KCO2 (Pbam, Z = 4, diffraction) was studied experimentally, and its unit cell volume equals 229.6 Å³.
NaNbO2F (Pnma, 20 atoms per cell, diffraction) was studied experimentally, and its unit cell volume equals 237.7 Å³.
Na4NpO5 (I4/m, 20 atoms per cell, 298 K, diffraction) was studied experimentally, and its unit cell volume equals 262.1 Å³.
As measured, MnB2 (AlB2 type, P6/mmm, Z = 1) is found to have a unit cell volume of 23.78 Å³.